According to r2SCAN+D3(BJ), ordered Sn0.75Ge0.25S0.5Se1.5 (No. 156) ((0001) plane strained biaxially by -0.8%) has a lattice constant a of 3.699 Å, a lattice constant c of 24.69 Å, a density of 5.487 g/cm³, a mean distance to the nearest neighbour of 2.623 Å, a shortest distance from Ge to its first shell of neighbours of 2.587 Å and a longest distance from Ge to its first shell of neighbours of 2.589 Å.
Experimentally, InTaO4 (P2/c) has a = 4.829, b = 5.779, c = 5.159 Å (powder XRD, on the paper's own axes). At the PBEsol level, wolframite indium orthotantalate shows a lattice constant a of 4.835 Å, a lattice constant b of 5.804 Å, a lattice constant c of 5.163 Å and a cell angle β of 91.24 degrees.